First-principles data

Compound, Space group, System, Functional, Remark, Result, experiment
RaSrCo2O6, Amm2, -, HSE06, -, computed minimum direct energy gap 2.69 eV; computed band gap in the presence of spin-orbit coupling 2.57 eV, -
MnNi₆Ge(201) surface, No. 123, "top layer MnNi₆Ge, then MnNi₆Ge", r2SCAN, -, m_loc of the uppermost Ni sites 0.60 μB; m_loc of the uppermost Mn sites 3.86 μB, -
Fe₂IrB₂(211) surface, No. 127, -, r2SCAN, -, E_vac − EF 4.81 eV, -
La₄GaSi₃, No. 25, -, r2SCAN, -, shear modulus of elasticity 42.1 GPa; E 104 GPa; negative ratio of transverse to axial strain 0.23; crystal density 5.55 g cm⁻³; bulk modulus of elasticity 64.1 GPa; universal anisotropic index 0.39, -
C-doped TiSi(010)/Si(110) interface (C on Si site), -, 0.8 × 10¹⁴ atoms per square centimeter, r2SCAN, another sort of site lies lower; an idealized interface; this method failed its lab check, Schottky barrier height change for electrons relative to the clean interface 0.02 eV, -
La₂RhSn₄, No. 38, -, r2SCAN, -, shear modulus of elasticity 33.7 GPa; E 86.6 GPa; negative ratio of transverse to axial strain 0.28; crystal density 7.49 g cm⁻³; bulk modulus of elasticity 66.5 GPa; universal anisotropic index 0.21, -
HfZrNiSi₂, No. 12, -, r2SCAN, -, DOS(EF) (with SOC) 0.60 per eV per atom; E_coh (SOC) 6.02 eV/atom, -
HfTaSi, No. 46, -, LDA, -, computed energy band gap 0.00 eV, -
AlSi₃C₃N, No. 156, temperature: 300, HSE06, -, phonon thermal conductivity along c at 300 K from Boltzmann transport calculations with the HSE06 hybrid functional 232.69 W/(m K), -
Ag3Sn2Ge3P6, I-43m, "(110) surface, ending in Ag2Sn2P2 over 2 Ag, from the bulk band edges", r2SCAN, -, conduction band minimum below the vacuum level 4.43 eV, -
Al(OH)2I·2H2O, C2/c, "(110) surface, ending in H over I, from the bulk band edges", r2SCAN+rVV10, -, conduction band minimum below the vacuum level 2.41 eV, -
half-Heusler TiIrAs, -, -, r2SCAN, -, "maximum TSM electromechanical coupling k² 0.9 %; max. e31,f (clamped film) 0.45 C/m²; largest piezoelectric energy harvesting (PEH) figure of merit 0.94 GPa", -
CaPd₂SiAs, No. 107, -, TM, -, electronic DOS in a window of about ±0.2 eV centered on the Fermi energy 0.493 states/eV per atom, -
Y₃CoZn₂, No. 123, -, LDA, "doubtful: the average over energy may be far from the value at the Fermi level itself, and can even change the other way", electronic DOS in a window of about ±0.2 eV centered on the Fermi energy 0.840 states/eV per atom, -
Ca2Zn3Ga, Cm, -, r2SCAN, -, hyperbolic spectral bandwidth Δ(ħω) 0.00 eV; mean interband ε″ (800–2500 nm) 39, -
CuRhS₄, No. 14, -, r2SCAN, -, crystal density 5.14 g cm⁻³; ΔE vs. competing phases 10 meV/atom; E_coh 3.92 eV/atom; DOS at EF 0.31 per eV per atom, -
NaAg₄F₅, No. 87, -, r2SCAN, -, elastic constant C11 115 GPa; elastic constant C12 69.2 GPa; elastic constant C13 43.4 GPa; elastic constant C33 77.2 GPa; elastic constant C44 8.0 GPa; elastic constant C66 13.2 GPa, -
Al3O3N, R-3m, "Gd on Al's site, site 6c at 0 0 0.37", r2SCAN with HSE06 band edges, -, "no-phonon line energy for electron trapping by the defect in charge state +1 4.79 eV; lattice relaxation energy for electron capture by the +1 charge state 1.32 eV; mean energy of the phonons coupled to electron capture by a center of charge +1 78 meV; S (Huang–Rhys, lower bound) for e⁻ capture at q = +1 16.9; classical barrier for nonradiative electron capture in the +1 charge state 2.26 eV; peak photon energy emitted if electron capture by the +1 charge state is radiative 3.46 eV", -
MgInSb, No. 62, -, r2SCAN+rVV10, -, E_above_hull 65 meV/atom; E_coh 2.67 eV/atom; crystal density 5.20 g cm⁻³; ΔHf (incl. SOC) -0.252 eV/atom, -
TbPdTl, No. 189, -, r2SCAN, -, mean interband ε″ (800–2500 nm) 29, -
hafnium pyroarsenate, No. 14, "N on the O site, Wyckoff position 4e at (0.46, 0.07, 0.36)", r2SCAN with HSE06 band edges, further charges may be stable, (0/+2) charge transition level above the VBM 1.94 eV; (0/+2) charge transition level below the CBM 4.31 eV; (-1/0) charge transition level above the VBM 3.08 eV; (-1/0) charge transition level below the CBM 3.17 eV, -
Ta2NiRh2, Cmc21, -, r2SCAN, -, wavelength of the dip in reflectivity 600 nm; R at the reflectance dip 47 %, -
I4/mmm CaO2(001) on R-3c MgCO3(10-14), -, -, r2SCAN+rVV10 with HSE06 band edges, -, VBM of CaO₂ relative to MgCO₃ 1.69 eV, -
Sr₂YSbO₆, No. 14, Li on the Sr site, DD-RSH-CAM, -, (0/+1) charge transition level above the VBM 1.57 eV; (0/+1) charge transition level below the CBM 5.76 eV; (-1/0) charge transition level above the VBM 2.00 eV; (-1/0) charge transition level below the CBM 5.32 eV, -
V₈C₇(100) surface, No. 212, -, r2SCAN, -, E_vac − EF 4.13 eV, -
L12-ordered Au₃Cu, -, +1% isotropic strain within the (111) plane, PBEsol, -, computed energy band gap 0.00 eV, "unstrained Au3Cu (ordered L1_2, Pm-3m): band gap = 0 eV (metallic, no gap)"
Sn₂Te₅, No. 12, -, r2SCAN with spin–orbit coupling, "The undoped crystal's own electrons and holes change the coefficient by 10 μV/K or more up to 10¹⁸ per cm³ at 300 K, up to 10¹⁹ at 600 K and up to 10¹⁹ at 900 K, and the second set's often at heavier doping and lower temperature too. Those values hang on the gap, and on giving electrons and holes the same relaxation time. r2SCAN usually makes a gap too narrow. HSE06 gives these bands a gap of 0.32 eV", "intrinsic conductivity normalised by the scattering time τ along the axis of highest σ at 300 K 0.19 ×10¹⁸ per Ω m s; intrinsic conductivity normalised by the scattering time τ along the axis of highest σ at 600 K 1.6 ×10¹⁸ per Ω m s; intrinsic conductivity normalised by the scattering time τ along the axis of highest σ at 900 K 4.7 ×10¹⁸ per Ω m s; relaxation-time-normalized conductivity at 300 K (undoped, second-highest principal value) 0.035 ×10¹⁸ per Ω m s; relaxation-time-normalized conductivity at 600 K (undoped, second-highest principal value) 0.31 ×10¹⁸ per Ω m s; relaxation-time-normalized conductivity at 900 K (undoped, second-highest principal value) 0.90 ×10¹⁸ per Ω m s", -
Y₃TaO₇, No. 2, -, r2SCAN, -, average volume per atom 13.3 Å³/atom, Y3TaO7 (C2221): volume = 13.17 Å³/atom (diffraction)
"interface of AlAs with InₓGa₁₋ₓP (x = 0.5625), coherently strained to (110)-oriented GaAs", -, -, HSE06 with spin–orbit coupling, -, CBM of In₀.₅₆₂₅Ga₀.₄₃₇₅P relative to AlAs 0.003 eV; VBM of AlAs relative to In₀.₅₆₂₅Ga₀.₄₃₇₅P -0.121 eV; computed Eg(AlAs) 1.969 eV; computed Eg(In₀.₅₆₂₅Ga₀.₄₃₇₅P) 1.851 eV, -
GeNbTe, No. 129, -, r2SCAN+rVV10, -, mean interband ε″ (800–2500 nm) 10, -
TiTeSe₄, No. 74, -, r2SCAN+rVV10, -, bandgap pressure coefficient αP -80.3 meV/GPa; computed volume deformation potential of the band gap aV 3.00 eV; computed dE_g^dir/d ln V 2.82 eV; bulk modulus of elasticity 37.4 GPa, -
WSiC₂, No. 186, -, SevenNet-l3i5 (machine-learned potential), -, lowest optical-branch frequency at the BZ center (negative for an imaginary mode) 46.00 cm⁻¹, -